Simulation summary

[HSE] tin (#205), (110) slab, 6.4 Å thick layer (remark: doubtful): electronic density of states near the Fermi level (within about 0.2 eV) = 0.398 states/eV per atom
[OFR2] Hf5 W2 (#166) (remark: doubtful: the cells may differ in a second way, such as a distortion that only some of them made, so their differences needn't come from the stated change): electronic density of states near the Fermi level (within about 0.2 eV) = 1.436 states/eV per atom
[HSE] Au1 Ir1 V4 (#123): electronic density of states near the Fermi level (within about 0.2 eV) = 0.695 states/eV per atom
[MS1] ZrNi2Si2 (I4/mmm), +0.75% uniaxial strain along [001]: electronic density of states near the Fermi level (within about 0.2 eV) = 0.554 states/eV per atom, strain energy per atom = 0.508 meV per atom, uniaxial normal stress (compression negative) = 1.224 GPa
[MS2] HfZrMo4 (F-43m): electronic density of states near the Fermi level (within about 0.2 eV) = 0.525 states/eV per atom
[r²SCAN] FeNiPt6 (I4/mmm): electronic density of states near the Fermi level (within about 0.2 eV) = 0.625 states/eV per atom, spin polarisation near the Fermi level = -25.45 %, maximum atom-resolved spin moment = 3.435 μB
[LDA] Mo4AlGeC2 (P-6m2): electronic density of states near the Fermi level (within about 0.2 eV) = 0.572 states/eV per atom
[r²SCAN+SOC] gold (#225): electronic density of states near the Fermi level (within about 0.2 eV) = 0.281 states/eV per atom, ⟨vF⟩ = 13.57 10⁵ m/s, Drude plasma energy ħω_p averaged over directions = 8.915 eV, orientation-averaged ρλ product = 8.492 10⁻¹⁶ Ω m²; vs experimental value: plasma energy 8.45 eV (Drude fit to optical data)